{"compound": "CdHgS₂", "space_group": "P3m1", "method": "PET-OMAD-S (machine-learned potential)", "remark": "without LO-TO splitting", "highest zone-center phonon frequency [cm⁻¹]": 289}
{"compound": "Ge₂₃Si₄", "space_group": "Fd3̄m", "system": "gap: HSE06, wavelength: 589, thickness: 500", "method": "an independent-particle absorption spectrum (r2SCAN+rVV10, shifted to HSE06's gap)", "theoretical height of the onset of absorption above the band gap [eV]": 0.27, "refractive index at 589 nm": 4.79, "birefringence at 589 nm": 0.000}
{"compound": "ScRuRhSb", "space_group": "P4/nmm", "method": "r²SCAN", "shear modulus [GPa]": 67, "Young's modulus [GPa]": 180}
{"compound": "CoGa3", "space_group": "P4/mmm", "system": "on the lattice of CoAl3", "method": "WC", "density of states within about 0.2 eV of the Fermi level [states/eV per atom]": 0.508, "mean Fermi velocity [10⁵ m/s]": 6.057}
{"compound": "Co₂CrAl", "space_group": "Fm3̄m", "method": "PBE", "largest atomic moment [μB]": 1.45, "magnetisation [T]": 0.75, "size of the spin polarisation at Fermi level [%]": 100, "lead of parallel spins over the best other order [meV per magnetic atom]": 69, "expt.": "saturation moment per atom = 0.375 μB (L2_1, polycrystal, annealed 1200 K, 24 h)"}
{"compound": "LaPt₅", "space_group": "P6/mmm", "method": "PBEsol", "density of states within about 0.2 eV of the Fermi level [states/eV per atom]": 0.717, "Drude plasma energy (mean over directions) [eV]": 4.929, "Drude plasma energy (in the basal plane) [eV]": 4.231, "Drude plasma energy (along c) [eV]": 6.089, "resistivity times mean free path, ρλ (mean over directions) [10⁻¹⁶ Ω m²]": 10.68, "resistivity times mean free path, ρλ (in the basal plane) [10⁻¹⁶ Ω m²]": 14.10}
{"compound": "Ta₃Ru", "space_group": "Pm3̄n", "method": "r²SCAN", "bulk modulus [GPa]": 244}
{"compound": "Ra₅Ba", "space_group": "Cmmm", "method": "r²SCAN", "formation energy [eV per atom]": 0.00}
{"compound": "W₃S₅Se", "space_group": "Cm", "system": "free-standing 2D crystal, thickness 1 layer", "method": "PBE+D3(BJ)", "cleavage energy [J/m²]": 0.55}
{"compound": "rock-salt TiC", "space_group": "Fm3̄m", "system": "biaxial ε∥ = -0.8%, (110) plane", "method": "PBEsol", "density [g/cm³]": 5.084, "mean distance to the nearest neighbour [Å]": 2.129, "shortest distance from Ti to its first shell of neighbours [Å]": 2.129, "longest distance from Ti to its first shell of neighbours [Å]": 2.143, "strain normal to the (110) plane [%]": 0.471, "expt.": "unstrained TiC (Fm-3m): density = 4.92 g/cm³ (298 K)"}
{"compound": "ThSi2-type BaGe₂", "method": "r²SCAN", "share of sunlight that a flat surface absorbs [%]": 50, "plasmonic quality −ε1/ε2 at 555 nm": 0.00, "reflectance at 555 nm [%]": 35, "transmittance of daylight through a film 10 nm thick [%]": 45, "contrast of the reflectance between polarisations at 555 nm [points]": 13, "ratio of the second-greatest to the greatest of the three principal plasma energies": 1}
{"compound": "Fe4Mo2O13", "space_group": "P-1", "method": "r²SCAN", "formation energy [eV per atom]": -1.71}
{"compound": "KMn3O6", "space_group": "P21/m", "method": "r²SCAN", "theoretical band gap [eV]": 1.32}
{"compound": "Pd₂AuTl", "space_group": "I4/mmm", "method": "r²SCAN", "density [g/cm³]": 14.76, "cohesive energy [eV/atom]": 3.64, "states at Fermi level [per eV per atom]": 0.266}
{"compound": "Al₂PSb", "space_group": "P3m1", "system": "pressurized to 0.5 GPa", "method": "r2SCAN+D4", "volume [Å³ per atom]": 24.3}
{"compound": "WPI", "space_group": "P63mc", "system": "sheet, 1 layer", "method": "PBE+D3(BJ)", "cleavage energy [J/m²]": 1.29}
{"compound": "NaCdP", "space_group": "P63mc", "method": "PBE+D3(BJ)", "remark": "doubtful: the gap is so narrow that the bands may be inverted", "hole mass (harmonic mean over directions) [m_e]": 0.242}
{"compound": "LiNbWO₆", "space_group": "R3", "method": "r²SCAN", "volume [Å³ per atom]": 11.7, "expt.": "LiNbWO6 (P-421m): volume = 11.29 Å³/atom (diffraction)"}
{"compound": "Ti₂AlN₃", "space_group": "C2/m", "method": "r2SCAN+SOC", "remark": "doubtful: it includes the strain energy of another functional's geometry", "formation energy [eV per atom]": -1.68}
{"compound": "Rb₂FeO₃", "space_group": "C2/m", "method": "r2SCAN+U", "largest atomic moment [μB]": 2.99, "magnetisation [T]": 0.00, "lead of parallel spins over the best other order [meV per magnetic atom]": -100}
{"compound": "NaBa4Sb3O12", "space_group": "Im-3m", "method": "r²SCAN", "net magnetic moment [μB per atom]": 0.00}
{"compound": "(102̄) CaLaTeI₃ surface", "space_group": "P2₁/m", "method": "r2SCAN+rVV10", "surface energy [J/m²]": 0.21}
{"compound": "beta-MoGe₂", "space_group": "I4/mmm", "method": "r²SCAN", "density [g/cm³]": 8.88, "energy above competing phases [meV/atom]": 47, "cohesive energy [eV/atom]": 4.56, "states at Fermi level [per eV per atom]": 0.12, "expt.": "density = 8.91 g/cm³ (β, MoSi2 type, calculated from X-ray cell)"}
{"compound": "Li-doped CuGaO₂ (10^18.5 cm⁻³) grown at 900 °C with an anion share of 0.4 and a Cu share of 1", "method": "VASP (PBEsol with hybrid band edges)", "log10 of the compensating charge per cm³": 16.75}